Task: estimate the EV93 result for Mg4SSe2Te in P-4m2, no. 115 (+1.6% strain applied along the [110] axis).
Answer: average ε∞ 4.387 and polarization-averaged long-wavelength refractive index 2.095

Task: estimate the r2SCAN result for TaCoRuAl in F-43m (remark: metallic, and in good metals electrons carry most of the heat).
Answer: K/G 2.11, longitudinal wave speed cL 5.82 km s⁻¹, vt 3.14 km s⁻¹, average sound velocity 3.50 km s⁻¹, TD 434 K and amorphous limit of the lattice thermal conductivity 1.2 W/(m·K)

Q: What does r2SCAN+rVV10 give for C6H12MnN8O2 in C2/c, no. 15?
A: The K/G is 2.86, the longitudinal wave speed cL is 4.11 km s⁻¹, the vt is 2.01 km s⁻¹, the average sound velocity is 2.25 km s⁻¹, the TD is 317 K and the amorphous limit of the lattice thermal conductivity is 1.0 W/(m·K).

Task: estimate the r2SCAN result for CsLiSO4 in Pnma, no. 62.
Answer: formation energy per atom -2.06 eV/atom

Q: What does r2SCAN+U give for Ba3NiNb2O9 in P-3m1?
A: The magnitude of CQ(Nb) is 6.57 MHz and the frequency of the uppermost Nb NQR line is 1.09 MHz.

Q: What does r2SCAN give for the Zr-Pd-Zn compound Zr3PdZn3 in Imm2, no. 44?
A: The Zr 4d PDOS at EF (states/eV/Zr atom) is 1.18, the Pd 4d PDOS at EF (states/eV/Pd atom) is 0.20 and the Zn 3d PDOS at EF (states/eV/Zn atom) is 0.018.

Q: What does r2SCAN+rVV10 give for the tetragonal copper dialuminide (101)/hexagonal Sc5Si3(10-11) interface?
A: The ideal work of separation is 3.08 J m⁻², the shortest interatomic distance across the interface is 2.46 Å and the contact potential difference V_CPD is 1.27 eV.

Q: What does HSE06 give for CsNa2InBr6 in R3?
A: The calculated minimum vertical gap between the valence and conduction bands is 3.79 eV, the calculated SOC-corrected band gap is 3.59 eV and the calculated direct gap Eg,dir with spin-orbit coupling included is 3.62 eV.

Q: What does r2SCAN+rVV10 give for La3Bi2Sb (lanthanum bismuth antimonide) in Immm, no. 71?
A: The occupied Bi 6p band center relative to the Fermi level is -1.63 eV, the Sb 5s orbital occupancy per atom is 1.5, the occupied Sb 5s band center relative to the Fermi level is -8.57 eV, the Sb 5p orbital occupancy per atom is 3.8 and the occupied Sb 5p band center relative to the Fermi level is -1.76 eV.

Q: What does r2SCAN give for Sc2Ru5GaB2 (scandium ruthenium gallium boride) in P4/mbm, no. 127?
A: The ε″ (interband, 0.5 eV) is 86, the ε″ (interband, 0.75 eV) is 51, the ε″ (interband, 1 eV) is 45, the ε″ (interband, 1.25 eV) is 21, the ε″ (interband, 1.5 eV) is 16 and the ε″ (interband, 2 eV) is 12.

Q: What does r2SCAN+U give for CoTiTaO6 in P42nm?
A: The shear modulus is 120 GPa and the Young's modulus (Y) is 309 GPa.

Q: What does r2SCAN+rVV10 give for Fd-3m YIr2(110) on P4/mmm TaRu(101)?
A: The ideal work of separation is 4.51 J m⁻², the shortest interatomic distance across the interface is 2.43 Å and the contact potential difference V_CPD is -0.15 eV.

Q: What does r2SCAN+SOC give for Ba2ZnZrS5 in Cmc21 (remark: The undoped crystal's own electrons and holes change the coefficient by 10 μV/K or more up to 10¹⁸ per cm³ at 900 K, and the second set's often at heavier doping and lower temperature too. Those values hang on the gap, and on giving electrons and holes the same relaxation time. r2SCAN usually makes a gap too narrow. HSE06 gives these bands a gap of 1.78 eV)?
A: The undoped a-axis Seebeck coefficient at 600 K is -805 μV K⁻¹, the undoped a-axis Seebeck coefficient at 900 K is -576 μV K⁻¹, the Seebeck tensor component Sbb at 600 K without doping is 783 μV K⁻¹ and the Seebeck tensor component Sbb at 900 K without doping is 621 μV K⁻¹.

Q: What does r2SCAN give for Cs3RbRe2O8 (cesium rubidium rhenium oxide) in C2/m, no. 12?
A: The hole effective mass along the b axis is 5.9 m₀.

Q: What does HSE06 give for the (40-1) surface of C9H6CoN6O2 in C2/m, no. 12 (N (out of C2H4N) termination above 3 N (out of C2N3), 2 C (out of C2N3), H2N, N, 2 O, C, C2H4 (out of C2H4N) and 2 C, from the bulk band edges)?
A: The conduction band minimum below the vacuum level is 3.60 eV.

Task: estimate the r2SCAN result for MgTiO3 (magnesium titanium oxide) in I4/mcm, no. 140 (remark: has imaginary modes; without LO-TO splitting).
Answer: highest-frequency Γ mode without LO–TO splitting 900 1/cm
When MgTiO3 (R-3) is measured, the highest zone-centre phonon is 714 cm⁻¹ (powder, 293 K, Raman spectroscopy).

Task: estimate the r2SCAN result for ScInO3 (scandium indium oxide) in P6_3/mmc, no. 194 (at a temperature of 600 K).
Answer: frequency below which phonons contribute 50% of κL in 100 nm grains 139 1/cm and frequency below which phonons contribute 90% of κL in 100 nm grains 354 1/cm

Task: estimate the r2SCAN result for SrCu2InS4 in I-42m.
Answer: DOS at the Fermi level 0.44 per eV per atom

Task: estimate the AK13 result for Al4P2AsSb in R3m, no. 160.
Answer: average ε∞ 7.401 and polarization-averaged long-wavelength refractive index 2.720

Task: estimate the r2SCAN result for Zr7O8N4 in P-1.
Answer: second-order elastic constant C44 103 GPa, second-order elastic constant C55 110 GPa, second-order elastic constant C66 101 GPa, second-order elastic constant C14 6.4 GPa, second-order elastic constant C15 26.3 GPa and second-order elastic constant C16 -0.7 GPa

Task: estimate the r2SCAN+rVV10 result for the face-centered cubic rhodium(111)/tetragonal cesium azide (110) interface (remark: this method failed a lab check: work of separation).
Answer: ideal work of separation 0.24 J m⁻²

Q: What does r2SCAN give for the Zr-Pd-Zn compound Zr3Pd2Zn4 in Cccm, no. 66?
A: The Bader partial charge averaged over Zr sites is 1.25 e, the Bader partial charge averaged over Pd sites is -1.10 e and the Bader partial charge averaged over Zn sites is -0.39 e.

Q: What does r2SCAN give for Sr3In8Ge3 (strontium indium germanide) in Immm, no. 71?
A: The absorption cross section per unit volume of a small sphere in water from 400 to 700 nm is 12 μm²/μm³ and the absorption cross section per unit volume of a small sphere in water from 700 to 1350 nm is 3.7 μm²/μm³.

Q: What does r2SCAN with HSE06 band edges give for La_Ca in Ca3WO6 (calcium tungsten oxide) in P2_1/c, no. 14 (Wyckoff 4e, x = 0.23, y = 0.06, z = 0.74) (remark: further charges may be stable)?
A: The 0–0 transition energy for hole capture starting from charge state 0 is 3.94 eV, the relaxation energy E_rel (hole capture, initial charge 0) is 0.88 eV, the average vibrational quantum for hole capture by a center of charge 0 is 80 meV, the lower bound on the HR factor for hole capture at charge 0 is 11.0, the classical hole capture barrier (q = 0) is 2.64 eV and the emission peak energy for radiative hole capture in charge state 0 is 3.06 eV.